DFT results

PBEsol+DMFT at 600 K with a fixed double counting, paramagnetic gives orthorhombic LaHfCo6B4 [Pmmm, #47] a DMFT-calculated electronic gap of the paramagnet of 0.0 eV, a DMFT mass enhancement of 1.3, a DMFT Sommerfeld coefficient Cel/T per formula unit of 18.9 mJ/(mol K²), a largest DMFT instantaneous local moment m_inst along the spin quantisation axis of 1.43 μ_B and a max. long-lived local moment mz (DMFT, PM phase) of 0.2 μ_B.

DFT (r2SCAN) gives shandite Ni3Sn2S2 (at 5 GPa) a cell volume per atom of 15 Å³/atom. In experiments on Ni3Sn2S2 (R-3m) at ambient pressure, the volume is 16.25 Å³/atom (diffraction).

DFT (PBEsol) predicts that rock-salt SrS [Fm-3m, #225] has a cell volume per atom of 27 Å³/atom. In the lab, it shows a volume of 27.26 Å³/atom (diffraction).

DFT (PBE) predicts that orthorhombic Sm3Zn11 [Immm, #71] has a cell volume per atom of 19 Å³/atom.

r²SCAN+rVV10 predicts that PbBr2 [P42/mnm] has a theoretical density of 5.38 g/cm^3, a decomposition energy ΔEd (compound minus competing phases) of 59 meV atom⁻¹ and a cohesive energy (E_coh) of 3.02 eV atom⁻¹. In experiments on PbBr2 (Pnma), the density is 6.667 g/cm³ and the cohesive energy is 166.3 kcal/mol.

DFT (r2SCAN) predicts that ZnTiF6 [Fm-3m] has a magnetic moment of 0.0 μ_B/atom.

r²SCAN+rVV10 predicts that hexagonal BaHSBr [P6_3mc, #186] has a theoretical density of 3.59 g/cm^3, a decomposition energy ΔEd (compound minus competing phases) of 37 meV atom⁻¹ and a cohesive energy (E_coh) of 3.90 eV atom⁻¹.

DFT (r2SCAN) predicts that orthorhombic BaGa2Se2S2 [Cccm, #66] has a cell volume per atom of 28 Å³/atom.